Compound, Symmetry, Theory, Result, expt.
Sr2Pd3Sn4, "Fmmm, no. 69", r2SCAN meta-GGA, hull distance 125 meV/atom; E_coh per atom 3.82 eV per atom; DOS at EF 0.49 per eV per atom; bare Sommerfeld coefficient 10.35 mJ/(mol K²); ρ 7.40 g/cm³; spin-orbit-corrected formation energy per atom -0.606 eV per atom, -
La4NiPt2, "C2/m, no. 12", r2SCAN meta-GGA, hull distance 57 meV/atom; E_coh per atom 5.31 eV per atom; DOS at EF 0.68 per eV per atom; bare Sommerfeld coefficient 11.27 mJ/(mol K²); ρ 8.30 g/cm³; spin-orbit-corrected formation energy per atom -0.761 eV per atom, -
MgZrAg, "P4/nmm, no. 129", r2SCAN meta-GGA, hull distance 4 meV/atom; E_coh per atom 3.56 eV per atom; DOS at EF 0.32 per eV per atom; bare Sommerfeld coefficient 2.28 mJ/(mol K²); ρ 6.06 g/cm³, -
CeSb2, Cmce, r²SCAN+rVV10, hull distance 0.0 meV/atom; E_coh per atom 4.26 eV per atom; DOS at EF 0.57 per eV per atom; bare Sommerfeld coefficient 3.99 mJ/(mol K²); ρ 7.25 g/cm³; spin-orbit-corrected formation energy per atom -0.954 eV per atom, Sommerfeld coefficient = 50.1 mJ/(mol K²) (roughly)